DFT results

## Ga5As2Sb3 in R-3m
r²SCAN results
volume per atom: 21.8 Å³/atom

## BaMg4Si3 in P4/mmm
r²SCAN+rVV10 results
volume per atom: 22.7 Å³/atom
lab value: volume = 22.90 Å³/atom (293 K, diffraction)

## LaInO in P4/nmm
HSE06 results
volume per atom: 24.8 Å³/atom

## Cs2RbIrCl6 in Fm-3m
r²SCAN+rVV10 results
volume per atom: 30.8 Å³/atom